Computed values

formula  space group  system  theory  remark  result  experiment
PdBi4  Im-3m  -  r2SCAN+rVV10  -  net moment 0.00 μB/atom  -
HfZr2S6  R-3  Nb_Hf, site fraction 1/4  optPBE-vdW  doubtful: it includes the strain energy of another functional's geometry  substitution energy 2.25 eV  -
Li2GeO3  Cmc2_1  -  HSE06  -  calculated band gap 5.71 eV  optical gap = 6.0 eV
Sr3NiInO6  C2/c  -  r2SCAN+U  -  energy above hull 0.0 meV/atom; density 5.93 g/cm³  -
CuAs3O8  C2/m  electrons  HSE06 + SOC  -  highest power factor over relaxation time (300 K) 4.0 ×10¹⁰ W/(m K² s); highest power factor over relaxation time (600 K) 11 ×10¹⁰ W/(m K² s); highest power factor over relaxation time (900 K) 18 ×10¹⁰ W/(m K² s)  -
DyPt4In  F-43m  -  r2SCAN  -  wavelength (dip in reflectance) 700 nm; reflectance (dip in reflectance) 52 %  -
hexagonal MnScO3  -  -  r2SCAN+U and HSE06  -  largest shear thickness coupling k2 0.7 %; largest clamped film e31f 0.37 C/m²; largest harvesting figure 1.0 GPa  -
MgFePt2  P4/mmm  -  PBEsol  -  volume 14.4 Å³/atom  -